Calculated properties

Task: estimate the DFT-r2SCAN result for Ca4Pd3Au [P4/mmm, No. 123].
Answer: energy above the convex hull 20 meV/atom, cohesive energy 3.72 eV atom⁻¹, DOS at EF 0.29 per eV per atom, unrenormalized Sommerfeld coefficient γ0 5.52 mJ/(mol K²), volumetric mass density 6.37 g/cc and spin-orbit-corrected formation energy per atom -0.705 eV atom⁻¹

Q: What does PBEsol+DMFT give for NbS2 [R-3m, No. 166]?
A: The electronic specific-heat coefficient γ is 5.340 mJ/(mol K²).
Experiment gives NbS2 (P63/mmc) a Sommerfeld coefficient of 18.39 mJ/(mol K²) (below 10 K, from the heat capacity, on a polycrystal).

Task: estimate the DFT-r2SCAN result for ordered Ba0.75Ca0.25B6 [P4/mmm, No. 123].
Answer: energy above the convex hull 4 meV/atom, cohesive energy 6.09 eV atom⁻¹, DOS at EF 0.011 per eV per atom, unrenormalized Sommerfeld coefficient γ0 0.21 mJ/(mol K²) and volumetric mass density 3.89 g/cc

Q: What does DFT-r2SCAN give for YScIrAg [F-43m, No. 216]?
A: The energy above the convex hull is 92 meV/atom, the cohesive energy is 5.17 eV atom⁻¹, the DOS at EF is 0.56 per eV per atom, the unrenormalized Sommerfeld coefficient γ0 is 5.32 mJ/(mol K²), the volumetric mass density is 9.11 g/cc and the spin-orbit-corrected formation energy per atom is -0.624 eV atom⁻¹.

Task: estimate the PBEsol+DMFT result for NbB2 [P63/mmc, No. 194] (on the lattice of WB2).
Answer: electronic specific-heat coefficient γ 0.831 mJ/(mol K²)
Experiment gives NbB2 (P6/mmm) a Sommerfeld coefficient of 2.22 mJ/(mol K²) (roughly, below 10 K, by relaxation calorimetry, on a polycrystal).

Task: estimate the r2SCAN+DMFT at 600 K with a fixed double counting result for BaNiZn2 [Cmcm].
Answer: magnetic-ion contribution to the states at the poorer edge of the DMFT gap (0 if there is no gap or a wide band sets it) 0.00 % and electronic heat capacity coefficient by DMFT 4.88 mJ/(mol K²)

Task: estimate the DFT-r2SCAN result for CaPtSi3 [I4mm].
Answer: energy above the convex hull 12 meV/atom, cohesive energy 5.04 eV atom⁻¹, DOS at EF 0.27 per eV per atom, unrenormalized Sommerfeld coefficient γ0 3.20 mJ/(mol K²), volumetric mass density 6.03 g/cc and spin-orbit-corrected formation energy per atom -0.681 eV atom⁻¹

Task: estimate the r2SCAN+rVV10, harmonic result for V3Te [Pm-3n, No. 223].
Answer: r2SCAN first phonon gap ω_top/ω_bottom (no gap = 1) 1.1, vibrational zero-point energy at the r²SCAN level 41.6 meV/atom and DFT (r2SCAN) vibrational entropy at T = 298 K 102.8 J/(mol K)

Task: estimate the DFT-r2SCAN result for HfZrN2 [P63/mmc].
Answer: entropy of lattice vibrations at 50 K 3.6 J/(mol K), entropy of lattice vibrations at 100 K 17.6 J/(mol K), entropy of lattice vibrations at 200 K 48.8 J/(mol K), entropy of lattice vibrations at 298 K 76.0 J/(mol K), entropy of lattice vibrations at 600 K 136.4 J/(mol K) and entropy of lattice vibrations at 1000 K 184.8 J/(mol K)

Q: What does DFT-r2SCAN give for La2RhCuGe2 [P-6m2, No. 187]?
A: The energy above the convex hull is 38 meV/atom, the cohesive energy is 4.99 eV atom⁻¹, the DOS at EF is 0.81 per eV per atom, the unrenormalized Sommerfeld coefficient γ0 is 11.46 mJ/(mol K²) and the volumetric mass density is 7.29 g/cc.

Task: estimate the PBEsol+DMFT result for a SrCo2Sb2(101) slab [I4/mmm, No. 139] (8.0 Å film).
Answer: electronic specific-heat coefficient γ 42.895 mJ/(mol K²)

Q: What does PBEsol+DMFT give for BaCoRhAsP [C222, No. 21] (1 + 1 superlattice)?
A: The electronic specific-heat coefficient γ is 14.525 mJ/(mol K²).

Q: What does PBEsol+DMFT give for CoRu2Cu [P4/mmm]?
A: The electronic specific-heat coefficient γ is 23.772 mJ/(mol K²).

Q: What does r2SCAN+U give for Ni2FeRhO6 [R3, No. 146]?
A: The energy above the convex hull is 68 meV/atom, the DOS at EF is 0.21 per eV per atom, the unrenormalized Sommerfeld coefficient γ0 is 4.9 mJ/(mol K²) and the volumetric mass density is 6.21 g/cc.

Task: estimate the DFT-PBEsol result for CSi9 [I-4, No. 82].
Answer: lowest ω_opt(Γ) (< 0 if imaginary) 179.4 cm-1, linear CTE α_avg (300 K) 2.286 ppm/°C, thermodynamic Grüneisen parameter γth at room temperature 0.416, Cp at room temperature 190.6 J/(mol K) and entropy at 298.15 K 176.1 J/(mol K)

Q: What does r2SCAN+rVV10 give for GdYPI2 [P3m1, No. 156]?
A: The energy above the convex hull is 0.0 meV/atom, the cohesive energy is 4.77 eV atom⁻¹, the DOS at EF is 0.26 per eV per atom, the unrenormalized Sommerfeld coefficient γ0 is 3.05 mJ/(mol K²), the volumetric mass density is 5.71 g/cc and the spin-orbit-corrected formation energy per atom is -1.742 eV atom⁻¹.

Task: estimate the PBEsol+DMFT result for Hf3NbCN3 [Pm-3m, No. 221].
Answer: electronic specific-heat coefficient γ 6.816 mJ/(mol K²)

Q: What does r2SCAN+rVV10 give for Ba2SrSb2 [P-3m1, No. 164]?
A: The heat capacity at constant volume (50 K) is 78.5 J/(mol K), the heat capacity at constant volume (100 K) is 109.5 J/(mol K), the heat capacity at constant volume (200 K) is 120.5 J/(mol K), the heat capacity at constant volume (298 K) is 123.0 J/(mol K), the heat capacity at constant volume (600 K) is 124.0 J/(mol K) and the heat capacity at constant volume (1000 K) is 124.5 J/(mol K).

Task: estimate the r2SCAN+rVV10 result for Ba2Sb [I4/mmm].
Answer: entropy of lattice vibrations at 50 K 39.6 J/(mol K), entropy of lattice vibrations at 100 K 82.8 J/(mol K), entropy of lattice vibrations at 200 K 132.0 J/(mol K), entropy of lattice vibrations at 298 K 161.4 J/(mol K), entropy of lattice vibrations at 600 K 213.6 J/(mol K) and entropy of lattice vibrations at 1000 K 251.7 J/(mol K)

Q: What does PET-OMAD-S (machine-learned potential) give for KCdSb [P4/nmm, No. 129]?
A: The lowest ω_opt(Γ) (< 0 if imaginary) is 40.62 cm-1, the linear CTE α_avg (300 K) is 29.32 ppm/°C, the CTE perpendicular to c at room temperature is 31.70 ppm/°C, the linear thermal expansion coefficient parallel to the c axis at room temperature is 24.58 ppm/°C, the thermodynamic Grüneisen parameter γth at room temperature is 1.512 and the Cp at room temperature is 76.38 J/(mol K).

Q: What does DFT-r2SCAN give for Ba2ZnIn3Al4 [P-4m2]?
A: The energy above the convex hull is 38 meV/atom, the cohesive energy is 3.05 eV atom⁻¹, the DOS at EF is 0.27 per eV per atom, the unrenormalized Sommerfeld coefficient γ0 is 6.4 mJ/(mol K²) and the volumetric mass density is 5.14 g/cc.

Task: estimate the r2SCAN+rVV10 result for BaAg2SiTe2Se2 [C2, No. 5].
Answer: entropy of lattice vibrations at 50 K 84.0 J/(mol K), entropy of lattice vibrations at 100 K 173.6 J/(mol K), entropy of lattice vibrations at 200 K 289.6 J/(mol K), entropy of lattice vibrations at 298 K 364.0 J/(mol K), entropy of lattice vibrations at 600 K 500.0 J/(mol K) and entropy of lattice vibrations at 1000 K 600.8 J/(mol K)

Q: What does PBEsol+DMFT give for Cr3Si-type Ti3Pt?
A: The electronic specific-heat coefficient γ is 16.116 mJ/(mol K²).

Q: What does DFT-r2SCAN give for InIrO4 [I41md, No. 109]?
A: The energy above the convex hull is 65 meV/atom, the cohesive energy is 4.66 eV atom⁻¹, the DOS at EF is 0.06 per eV per atom, the unrenormalized Sommerfeld coefficient γ0 is 0.78 mJ/(mol K²), the volumetric mass density is 8.72 g/cc and the spin-orbit-corrected formation energy per atom is -1.204 eV atom⁻¹.

Q: What does r2SCAN+rVV10 give for amorphous Si50Ca40P10 oxide (remark: a learned potential made the glass)?
A: The vibrational entropy at 300 K is 2.01 k_B per atom and the energy of zero-point motion is 90.2 meV/atom.

Q: What does r2SCAN+rVV10 give for amorphous Hf0.79Al0.15La0.06O1.9 (remark: a learned potential made the glass)?
A: The vibrational entropy at 300 K is 2.39 k_B per atom and the energy of zero-point motion is 69.5 meV/atom.

Task: estimate the DFT-r2SCAN result for HoSnGe [Cmcm] (remark: 4f levels left out).
Answer: energy above the convex hull 0.0 meV/atom, DOS at EF 0.39 per eV per atom, unrenormalized Sommerfeld coefficient γ0 2.76 mJ/(mol K²), volumetric mass density 8.45 g/cc and spin-orbit-corrected formation energy per atom -0.668 eV atom⁻¹

Task: estimate the DFT-r2SCAN result for Ti7Bi [I4/mmm, No. 139].
Answer: energy above the convex hull 32 meV/atom, cohesive energy 4.45 eV atom⁻¹, DOS at EF 0.83 per eV per atom, unrenormalized Sommerfeld coefficient γ0 15.60 mJ/(mol K²), volumetric mass density 6.18 g/cc and spin-orbit-corrected formation energy per atom -0.047 eV atom⁻¹

Q: What does PBEsol+DMFT give for Ti6CSe2 [C2/m, No. 12]?
A: The electronic specific-heat coefficient γ is 17.883 mJ/(mol K²).

Q: What does DFT-r2SCAN give for ScMg2Ag6 [C2/c]?
A: The energy above the convex hull is 59 meV/atom, the cohesive energy is 2.88 eV atom⁻¹, the DOS at EF is 0.40 per eV per atom, the unrenormalized Sommerfeld coefficient γ0 is 8.46 mJ/(mol K²) and the volumetric mass density is 7.55 g/cc.

Q: What does r2SCAN, harmonic give for ZnWO4 [P2/c]?
A: The r2SCAN first phonon gap ω_top/ω_bottom (no gap = 1) is 1, the vibrational zero-point energy at the r²SCAN level is 70.3 meV/atom and the DFT (r2SCAN) vibrational entropy at T = 298 K is 117.0 J/(mol K).
When it is measured, the standard entropy is 130 J/(mol K) (298 K).

Task: estimate the DFT-r2SCAN result for Fe5GaGe2 [I4/mmm, No. 139].
Answer: energy above the convex hull 104 meV/atom, cohesive energy 4.23 eV atom⁻¹, DOS at EF 0.54 per eV per atom, unrenormalized Sommerfeld coefficient γ0 10.16 mJ/(mol K²) and volumetric mass density 7.98 g/cc